Simulation summary

At the PET-OMAD-S (machine-learned potential) level, chalcopyrite GaP0.5As0.5 (#122) shows an elastic modulus C44 of 54.35 GPa, a ν (Hill average) of 0.256, an empirically estimated Vickers hardness of 6.259 GPa, a longitudinal wave speed cL in a polycrystal of 5.144 km/s, a transverse wave speed cT in a polycrystalline solid of 2.948 km/s and a θD from elastic constants of 351.4 K.
At the PET-OMAD-S (machine-learned potential) level, tetragonal ordered Cd0.5Zn0.5Se (#115) shows an elastic modulus C44 of 29.14 GPa, a ν (Hill average) of 0.332, a longitudinal wave speed cL in a polycrystal of 3.898 km/s, a transverse wave speed cT in a polycrystalline solid of 1.955 km/s and a θD from elastic constants of 222.9 K.
According to PET-OMat-S (machine-learned potential), tetragonal In2BAsSb2 (#119) has an elastic modulus C44 of 34.51 GPa, a ν (Hill average) of 0.302, an empirically estimated Vickers hardness of 3.709 GPa, a longitudinal wave speed cL in a polycrystal of 3.930 km/s, a transverse wave speed cT in a polycrystalline solid of 2.093 km/s and a θD from elastic constants of 230.4 K.
At the EAM (force field) level, tetragonal Ti-Ta-Mo compound TiTaMo2 (#99) shows an elastic modulus C44 of 100.2 GPa, a ν (Hill average) of 0.313, a longitudinal wave speed cL in a polycrystal of 5.437 km/s, a transverse wave speed cT in a polycrystalline solid of 2.839 km/s and a θD from elastic constants of 371.2 K.
At the rVV10 level, cubic lithium (#225) shows an elastic modulus C44 of 12.00 GPa, a ħω_p (directional average) of 6.693 eV, a (ρλ)_avg over directions of 9.212 10⁻¹⁶ Ω m² and a ν (Hill average) of 0.322. Experimentally, Li (Im-3m) has a plasma energy of 6.4 eV (Drude fit to optical data). Experimentally, Li (bcc, Im-3m) has a Poisson's ratio of 0.36 (298 K).
At the PET-OMAD-S (machine-learned potential) level, hexagonal TaNbMoP3 (tantalum niobium molybdenum phosphide) (#174) shows an elastic modulus C44 of 179.8 GPa, a ν (Hill average) of 0.263, a longitudinal wave speed cL in a polycrystal of 6.342 km/s, a transverse wave speed cT in a polycrystalline solid of 3.597 km/s and a θD from elastic constants of 482.7 K.
According to PBEsol, LaLiSi (P63/mmc) has an elastic modulus C44 of 47.56 GPa, a ħω_p (directional average) of 1.816 eV, a basal-plane Drude plasma energy ħω_p of 1.986 eV, a Drude plasma energy ħω_p along the c axis of 1.417 eV, a (ρλ)_avg over directions of 63.08 10⁻¹⁶ Ω m² and an in-plane ρ0 × λ (⊥ c) of 59.36 10⁻¹⁶ Ω m².
According to PET-OMAD-S (machine-learned potential), BaCuSF (P4/nmm) has an elastic modulus C44 of 37.13 GPa, a ν (Hill average) of 0.292, a longitudinal wave speed cL in a polycrystal of 4.296 km/s, a transverse wave speed cT in a polycrystalline solid of 2.330 km/s and a θD from elastic constants of 293.4 K.
According to PET-OMAD-S (machine-learned potential), tetragonal chromium monoboride has an elastic modulus C44 of 199.8 GPa, a ν (Hill average) of 0.206, a longitudinal wave speed cL in a polycrystal of 9.227 km/s, a transverse wave speed cT in a polycrystalline solid of 5.613 km/s and a θD from elastic constants of 918.1 K.
According to PET-OMat-S (machine-learned potential), Mo2NbCN2 (P3m1) has an elastic modulus C44 of 167.8 GPa, a ν (Hill average) of 0.259, a longitudinal wave speed cL in a polycrystal of 8.287 km/s, a transverse wave speed cT in a polycrystalline solid of 4.727 km/s and a θD from elastic constants of 711.9 K.
According to SevenNet-l3i5 (machine-learned potential), trigonal Ag-Cu-Sn compound AgCuSn3 (#156) has an elastic modulus C44 of 9.75 GPa, a ν (Hill average) of 0.434, a longitudinal wave speed cL in a polycrystal of 2.990 km/s, a transverse wave speed cT in a polycrystalline solid of 1.020 km/s and a θD from elastic constants of 120.7 K.
At the PBEsol level, zinc blende Si0.5Ge0.5 shows an elastic modulus C44 of 69.68 GPa, a ν (Hill average) of 0.214, an empirically estimated Vickers hardness of 8.656 GPa, a longitudinal wave speed cL in a polycrystal of 6.324 km/s, a transverse wave speed cT in a polycrystalline solid of 3.815 km/s and a θD from elastic constants of 453.5 K.
According to PET-OMat-S (machine-learned potential), tetragonal Nb-Al compound Nb3Al5 (#123) has an elastic modulus C44 of 81.96 GPa and a ν (Hill average) of 0.309.
At the PET-OMAD-S (machine-learned potential) level, tetragonal TaWN (tantalum tungsten nitride) (#129) shows an elastic modulus C44 of 151.9 GPa, a ν (Hill average) of 0.283, a longitudinal wave speed cL in a polycrystal of 5.608 km/s, a transverse wave speed cT in a polycrystalline solid of 3.084 km/s and a θD from elastic constants of 443.7 K.
At the PET-OMat-S (machine-learned potential) level, tetragonal Sb2AlP3 (#119) shows an elastic modulus C44 of 3.83 GPa and a ν (Hill average) of 0.404.
At the PET-OMAD-S+D3(BJ) (machine-learned potential) level, tetragonal CaAl2Se4 (calcium aluminum selenide) (#82) shows an elastic modulus C44 of 16.81 GPa, a ν (Hill average) of 0.280, a longitudinal wave speed cL in a polycrystal of 3.845 km/s, a transverse wave speed cT in a polycrystalline solid of 2.126 km/s and a θD from elastic constants of 245.6 K.
According to Stillinger-Weber (force field), trigonal Zn2HgSe2Te (#156) has an elastic modulus C44 of 18.48 GPa, a ν (Hill average) of 0.332, a longitudinal wave speed cL in a polycrystal of 3.773 km/s, a transverse wave speed cT in a polycrystalline solid of 1.893 km/s and a θD from elastic constants of 212.7 K.
At the PET-OMAD-S (machine-learned potential) level, C11b CuHf2 shows an elastic modulus C44 of 67.46 GPa, a ν (Hill average) of 0.321, a longitudinal wave speed cL in a polycrystal of 3.689 km/s, a transverse wave speed cT in a polycrystalline solid of 1.893 km/s and a θD from elastic constants of 240.2 K.
According to PET-OMAD-S (machine-learned potential), hexagonal lithium peroxide (#194) has an elastic modulus C44 of 39.03 GPa, a ν (Hill average) of 0.215, a longitudinal wave speed cL in a polycrystal of 7.917 km/s, a transverse wave speed cT in a polycrystalline solid of 4.769 km/s and a θD from elastic constants of 785.8 K.
At the MACE-MPA-0 (machine-learned potential) level, rhombohedral ordered Cd0.5Zn0.5SiO3 (#146) shows an elastic modulus C44 of 26.69 GPa, a ν (Hill average) of 0.278, a longitudinal wave speed cL in a polycrystal of 5.904 km/s, a transverse wave speed cT in a polycrystalline solid of 3.275 km/s and a θD from elastic constants of 492.6 K.
According to LDA, B2 TlLa has an elastic modulus C44 of 30.12 GPa and a ν (Hill average) of 0.385.
At the PET-OMat-S (machine-learned potential) level, hexagonal ordered Ta0.5Nb0.5N (#187) (1/1 superlattice) shows an elastic modulus C44 of 194.2 GPa, a ν (Hill average) of 0.231, a longitudinal wave speed cL in a polycrystal of 7.399 km/s, a transverse wave speed cT in a polycrystalline solid of 4.379 km/s and a θD from elastic constants of 648.9 K.
At the PBEsol level, tetragonal yttrium thiophosphate (#82) (lattice fixed to that of InPS4) shows an elastic modulus C44 of -1.87 GPa.
According to PET-OMAD-S (machine-learned potential), hexagonal Mo2AsB (#187) has an elastic modulus C44 of 184.7 GPa, a ν (Hill average) of 0.241, a longitudinal wave speed cL in a polycrystal of 6.855 km/s, a transverse wave speed cT in a polycrystalline solid of 4.005 km/s and a θD from elastic constants of 558.5 K.
According to PBEsol, ZrSiC2 (R3m) (+0.75% uniaxial strain along [0001]) has an elastic modulus C44 of -20.07 GPa, a strain energy per atom of 0.695 meV atom⁻¹ and a tension-positive uniaxial stress of 2.346 GPa.
According to PET-OMAD-S (machine-learned potential), alpha-zirconium (P = 1.5 GPa) has an elastic modulus C44 of 25.11 GPa, a ν (Hill average) of 0.360, a longitudinal wave speed cL in a polycrystal of 4.357 km/s, a transverse wave speed cT in a polycrystalline solid of 2.036 km/s and a θD from elastic constants of 243.3 K. In experiments on Zr (P63/mmc) at ambient pressure, the longitudinal speed of sound is 4.65 km/s (polycrystal, 293 K), the transverse speed of sound is 2.403 km/s (polycrystal, 298 K, ultrasonic) and the Debye temperature is 290 K (calorimetric, low-temperature limit). In experiments on Zr (hcp, P63/mmc) at ambient pressure, the Poisson's ratio is 0.33 (polycrystal, 97.6% purity, textured). In experiments on Zr (hexagonal, P63/mmc) at ambient pressure, the C44 is 32 GPa (single crystal, 293 K).
According to SevenNet-0 (machine-learned potential), tetragonal ZrHfCN (#123) has an elastic modulus C44 of 107.4 GPa, a ν (Hill average) of 0.283, a longitudinal wave speed cL in a polycrystal of 6.543 km/s, a transverse wave speed cT in a polycrystalline solid of 3.602 km/s and a θD from elastic constants of 515.7 K.
According to PBEsol, zinc blende ZnS (#216) (P = 5 GPa) has an elastic modulus C44 of 48.24 GPa, a ν (Hill average) of 0.351, a longitudinal wave speed cL in a polycrystal of 5.724 km/s, a transverse wave speed cT in a polycrystalline solid of 2.741 km/s and a θD from elastic constants of 349.3 K. As measured, ZnS (F-43m) at ambient pressure has a Poisson's ratio of 0.32 (polycrystal, 298 K, multispectral grade, vapor deposited). As measured, ZnS (cubic, F-43m) at ambient pressure has a C44 of 45.1 GPa (single crystal, 298 K, adiabatic) and a Debye temperature of 315 K (300 K). As measured, ZnS (sphalerite, F-43m) at ambient pressure has a longitudinal speed of sound of 5.36 km/s and a transverse speed of sound of 2.56 km/s.
At the PBEsol level, cubic La-Zn compound LaZn (#221) (P = 4 GPa) shows an elastic modulus C44 of 46.91 GPa, a ν (Hill average) of 0.318, a longitudinal wave speed cL in a polycrystal of 3.840 km/s, a transverse wave speed cT in a polycrystalline solid of 1.984 km/s and a θD from elastic constants of 230.9 K.
According to LDA, cubic Al-W-Mo-Ni compound AlWMoNi (#216) has an elastic modulus C44 of 96.03 GPa, a ν (Hill average) of 0.373, a longitudinal wave speed cL in a polycrystal of 5.450 km/s, a transverse wave speed cT in a polycrystalline solid of 2.454 km/s and a θD from elastic constants of 344.2 K.
At the PET-OMAD-S (machine-learned potential) level, zircon-type ScPO4 (I41/amd) shows an elastic modulus C44 of 96.16 GPa, a maximum phonon frequency at Γ (simulation cell) of 1052 cm^-1, a ν (Hill average) of 0.275, a longitudinal wave speed cL in a polycrystal of 8.528 km/s, a transverse wave speed cT in a polycrystalline solid of 4.753 km/s and a θD from elastic constants of 720.4 K.
At the PBEsol level, B2 CdAg shows an elastic modulus C44 of 58.62 GPa and a ν (Hill average) of 0.399.